First-principles data

compound  symmetry  system  functional  volume [Å³/atom]  observed
SbSeBr  P6_3mc  -  rev-vdW-DF2  30  -
chalcopyrite CuAlTe2  -  -  optB86b-vdW+U  28  -
MgCd2S2Se  Imm2  at a pressure of 2 GPa  PET-MAD-S 1.6+D3(BJ) (machine-learned potential)  24  -
Fe6Rh3N  R-3m  -  r2SCAN  12  -
NiAs-type MgTe  -  -1.5% (11-20) biaxial strain  PBEsol  25  unstrained MgTe (P63mc): volume = 33.00 Å³/atom (diffraction)
LiCaCuSn2Te4  R3m  -  HSE06  29  -
WFe2  Fd-3m  -  r2SCAN  13  -
HfCoAl2  Cmcm  -  r2SCAN  15  -